Crystal & Space group & Case & Functional & Remark & Result & expt. \\
\hline
BaSeI & Immm & - & PET-MAD-S 1.6 (machine-learned potential) & - & lowest ω$_{opt}$(Γ) (< 0 if imaginary) 40.66 cm⁻¹ & - \\
intermetallic Cr$_{3}$Al & Immm, No. 71 & - & DFT-r2SCAN & - & formation energy relative to the convex hull 0.0 meV/atom; E$_{coh}$ per atom 3.65 eV atom⁻¹; density 5.71 g/cm3 & - \\
CoAg5Al & I4mm & - & DFT-PBEsol & - & ΔE$_{f}$ 0.12 eV atom⁻¹ & - \\
CuHfO3 & P63/mmc & - & r2SCAN+U & - & ΔE$_{f}$ -2.42 eV atom⁻¹ & - \\
intermetallic Zr$_{2}$Au$_{6}$Zn & C2/m, No. 12 & - & DFT-r2SCAN & - & worst-axis resistivity scaling figure of merit ρ$_{0}$ × λ 28.4 ×10⁻¹⁶ Ω m² & - \\
ordered In$_{0.5}$Al$_{0.5}$P$_{0.5}$As$_{0.5}$ & I2$_{1}$2$_{1}$2$_{1}$, No. 24 & neutral fluorine at an interstitial site ($\mathrm{F_{i}}$), supercell size: 32 atoms & DFT-HSE06 & - & computed max. energy gap near E$_{F}$ 1.866 eV; computed HOMO-LUMO gap 0.000 eV & - \\
La$_{6}$Al$_{3}$Ga$_{2}$Ge (lanthanum aluminum gallium germanide) & C2, No. 5 & - & SCAN & - & density of states within about 0.4 eV of the Fermi energy 0.906 states/eV per atom & - \\
CaNi$_{2}$O$_{4}$ (calcium nickel oxide) & Cmcm, No. 63 & - & DFT-HSE06 & - & computed single-spin-channel band gap 2.83 eV & - \\
Ba$_{2}$InPaS$_{6}$ (barium indium protactinium sulfide) & P2$_{1}$/c, No. 14 & - & r2SCAN+rVV10 & - & formation energy relative to the convex hull 0.0 meV/atom; E$_{coh}$ per atom 5.13 eV atom⁻¹; density 5.11 g/cm3; formation energy E$_{f}$ calculated with spin–orbit coupling (SOC) -1.897 eV atom⁻¹ & - \\
ZrTaCr4 & F-43m & - & DFT-r2SCAN & - & zirconium electric field gradient (V$_{zz}$) 0.00 ×10²¹ V/m²; tantalum electric field gradient (V$_{zz}$) 0.00 ×10²¹ V/m²; chromium electric field gradient (V$_{zz}$) -1.25 ×10²¹ V/m²; electric field gradient asymmetry η at the chromium nucleus 0.00; Cr quadrupolar coupling magnitude 4.55 MHz; highest-frequency Cr NQR line 2.27 MHz & - \\
intermetallic Y$_{2}$Cu$_{3}$In & Fmmm, No. 69 & - & DFT-r2SCAN & - & σ$_{abs}$/V for a small spherical nanoparticle in water at λ = 400–700 nm 34 μm²/μm³; σ$_{abs}$/V for a small spherical nanoparticle in water at λ = 700–1350 nm 4.5 μm²/μm³ & - \\
Ga7AlAs8 & F-43m & - & DFT-r2SCAN & signs depend on the cell's orientation & EO coefficient r41 2.13 pm/V & - \\
Ag$_{4}$SiO$_{4}$(110) slab & P4$_{2}$/n, No. 86 & Ag termination above O & DFT-r2SCAN & - & surface energy 0.66 J/m2 & - \\
intermetallic Mg$_{2}$LaZn$_{2}$ & I4/mmm, No. 139 & - & vdW-DF2 & - & ΔE$_{f}$ -0.35 eV atom⁻¹ & - \\
MgFeF5 & P21/c & - & r2SCAN+U & - & bulk modulus K 64 GPa & - \\
MoO$_{3}$ (molybdenum oxide) & Pna2$_{1}$, No. 33 & - & DFT-r2SCAN & - & formation energy relative to the convex hull 0.0 meV/atom; E$_{coh}$ per atom 5.61 eV atom⁻¹; density 4.41 g/cm3 & MoO3 (Pnma): density = 4.696 g/cm³ (299 K); MoO3 (rhombic, Pnma): cohesive energy = 5.5367 eV per atom (0 K) \\
Na$_{3}$Ca$_{2}$PuO$_{6}$ (sodium calcium plutonium oxide) & C2/m, No. 12 & - & DFT-r2SCAN & - & nearest-neighbour Pu–O distance 2.14 angstrom; nearest-neighbour Ca–O distance 2.35 angstrom; nearest-neighbour Na–O distance 2.44 angstrom & - \\
Co2B & I4/mcm & -1% uniaxial strain along [110] & optB86b-vdW & - & net magnetization 0.57 μ_B/atom & unstrained Co2B (I4/mcm): saturation moment per atom = 0.5222 μB (single crystal, easy-axis spontaneous magnetization from Arrott-Belov plots) \\
intermetallic Mg$_{8}$Pt$_{2}$Au & C2/m, No. 12 & - & DFT-r2SCAN & - & bulk modulus K 63 GPa & - \\
Sn3Se4Te2 & P-3m1 & +1.6% uniaxial strain along [11-20] & DFT (LDA) & doubtful: it relaxed to a cell whose proportions differ from the given one's by over 8% & density of states within about 0.2 eV of the Fermi energy 0.301 states/eV per atom; strain energy 1.047 meV/atom; longitudinal stress in uniaxial tension (+) or compression (−) 0.740 GPa & - \\
ordered AgAlTe$_{1.5}$Se$_{0.5}$ & C2, No. 5 & at a temperature of 300 K & r2SCAN+rVV10 & - & upper cut-off frequency enclosing 50% of the integrated spectral thermal conductivity κ(ω) 21 cm⁻¹; upper cut-off frequency enclosing 90% of the integrated spectral thermal conductivity κ(ω) 88 cm⁻¹ & - \\
C$_{18}$H$_{20}$N$_{2}$Se$_{2}$ & P-1, No. 2 & - & r2SCAN+rVV10 & - & ΔE$_{f}$ 0.01 eV atom⁻¹ & - \\
MnIn$_{4}$SnS$_{8}$ (manganese indium tin sulfide) & R3m, No. 160 & at a temperature of 300 K & DFT-r2SCAN & metallic, and in good metals electrons carry most of the heat; the lattice part leaves out scattering by electrons, so may be too high & lattice contribution to the thermal conductivity 2.2 W/m-K; isotope-pure lattice thermal conductivity (LTC) 2.2 W/m-K; κ$_{L}$ at 100 nm grain size 1.4 W/m-K; lattice thermal diffusivity 1.3 mm²/s; ρc_v 1.67 MJ/(m³ K); heat-capacity-weighted phonon–phonon linewidth in per cent of frequency 3.3 & - \\
Ba$_{2}$Cd(HPO$_{4}$)$_{2}$(H$_{2}$PO$_{4}$)$_{2}$ & P2$_{1}$/c, No. 14 & - & r2SCAN shifted to the HSE06 gap & - & refractive index along the b axis at 589 nm 1.62; refractive index at 589 nm for light polarized at 31° to a 1.63; refractive index n for 589 nm light polarised at 20° to the c axis 1.66 & - \\
intermetallic Ba$_{2}$SrBi$_{2}$ & Cmc2$_{1}$, No. 36 & - & r2SCAN+rVV10 & - & lattice vibrational free energy at 50 K 11 meV/atom; lattice vibrational free energy at 100 K 0.0 meV/atom; lattice vibrational free energy at 200 K -38 meV/atom; lattice vibrational free energy at 298 K -88 meV/atom; lattice vibrational free energy at 600 K -287 meV/atom; lattice vibrational free energy at 1000 K -610 meV/atom & - \\
La$_{2}$YScO$_{6}$ (lanthanum yttrium scandium oxide) & P2$_{1}$/c, No. 14 & at a temperature of 600 K & DFT-r2SCAN & - & size of cubic forces relative to harmonic forces in per cent for classical thermal motion 20; percentage share of four-phonon interactions in the scattering of heat-conducting phonons 25; 100 × κ$_{C}$/(κ$_{P}$ + κ$_{C}$) 39 & - \\
intermetallic Zr$_{3}$Pd$_{3}$Zn$_{2}$ & P6$_{3}$/mcm, No. 193 & - & DFT-r2SCAN & - & interband contribution to ε$_{2}$ at 0.5 eV 62; interband contribution to ε$_{2}$ at 0.75 eV 45; interband contribution to ε$_{2}$ at 1 eV 44; interband contribution to ε$_{2}$ at 1.25 eV 33; interband contribution to ε$_{2}$ at 1.5 eV 25; interband contribution to ε$_{2}$ at 2 eV 24 & - \\
NaTmS2 & R-3m & - & DFT-r2SCAN & without LO-TO splitting & top zone-centre optical mode 288 cm⁻¹ & - \\
intermetallic CaSc$_{3}$Ru$_{2}$ & P4/mmm, No. 123 & - & DFT-r2SCAN & - & interband contribution to ε$_{2}$ at 0.5 eV 50; interband contribution to ε$_{2}$ at 0.75 eV 31; interband contribution to ε$_{2}$ at 1 eV 23; interband contribution to ε$_{2}$ at 1.25 eV 25; interband contribution to ε$_{2}$ at 1.5 eV 20; interband contribution to ε$_{2}$ at 2 eV 14 & - \\
two-layer LuOI slab & - & - & r2SCAN+rVV10 & - & work of separation 0.268 J/m2; shear stiffness 14.2 GPa/nm; van der Waals gap (nucleus to nucleus) 3.29 angstrom & - \\
C$_{11}$H$_{12}$Cl$_{2}$ & P-1, No. 2 & - & r2SCAN+rVV10 shifted to the HSE06 gap & - & real part of the refractive index at 589 nm with the electric field 59° off the b axis 1.65; refractive index at 589 nm for light polarized at 31° to a 1.68; refractive index n for 589 nm light polarised at 41° to the c axis 1.71 & - \\
Re(0001) deposited on B-terminated aluminium diboride-type ZrB$_{2}$(0001) & - & - & r2SCAN+rVV10 & - & work of separation 5.66 J/m2; min(W$_{sep}$, 2γ_metal) 5.66 J/m2; contact angle θ 40 deg; interfacial separation 1.81 angstrom & - \\